Simulation summary

crystal	space group	case	experiment	functional	result
YIn2Sn2	Cmcm, orthorhombic	-	-	r²SCAN	electric field gradient V_zz at Y 3.59 ×10²¹ V/m²; EFG asymmetry (Y) 0.06
SrCrF6	R-3m, rhombohedral	-	volume 12.52 Å³/atom (diffraction)	r²SCAN	atomic volume 12 Å³ per atom
Zr3ZnO(110) surface	Cmcm, orthorhombic	6.5 Å film	-	HSE03	D(E) averaged from about 0.2 eV below to about 0.2 eV above E_F 0.914 states/eV per atom
La3IrPd2Sn3	P-62m	-	-	r²SCAN	ρλ along the worst axis 41.2 ×10⁻¹⁶ Ω m²
C6H3Cl3O	P21/c	-	-	r²SCAN+rVV10	shortest H–O bond length 0.97 Å; shortest C–H bond length 1.08 Å; shortest C–O bond length 1.34 Å; shortest C–C distance 1.38 Å; shortest C–Cl bond length 1.72 Å
TlScVCl6	P-31c, trigonal	-	-	r²SCAN+U+rVV10	electron effective mass for density of states calculations 8.5 m0; effective density of states in the conduction band at 300 K 6.2e+20 per cm³; gap to the next-higher conduction band in the same spin channel 0.01 eV; valence band DOS mass 25 m0; effective density of states in the valence band at 300 K 3.2e+21 per cm³; splitting between the top valence band and the next same-spin band 0.00 eV
InTe homobilayer	-	-	-	r²SCAN+rVV10	interlayer normal stiffness 32.2 GPa/nm; k_s 11.2 GPa/nm; interlayer gap between outermost atomic planes 3.365 Å
infinite-layer SrCuO2	P4/mmm, tetragonal	at 300 K	-	r²SCAN	frequency at which the normalised accumulated lattice thermal conductivity reaches 50% 99 cm⁻¹; frequency at which the normalised accumulated lattice thermal conductivity reaches 90% 254 cm⁻¹
VSbSe3	Pnma, orthorhombic	-	-	r²SCAN+rVV10	average QTAIM charge of V 1.36 e; average QTAIM charge of Sb 1.00 e; average QTAIM charge of Se -0.78 e
C12H12Br2MnN4O2	C2/c	-	-	r²SCAN+rVV10	shortest O–H bond length 0.99 Å; shortest C–H bond length 1.08 Å; shortest C–N bond length 1.28 Å; shortest Mn–N bond length 2.27 Å; shortest H–Br bond length 2.35 Å
Ce4ThO9	I-4	-	-	r²SCAN+U	shortest Ce–O bond length 2.31 Å; shortest Th–O bond length 2.33 Å
Y2ScIrGa3Ge2(011) surface	Amm2, orthorhombic	Y-terminated, with Ge beneath	-	r²SCAN	E_vac − E_F 3.1 eV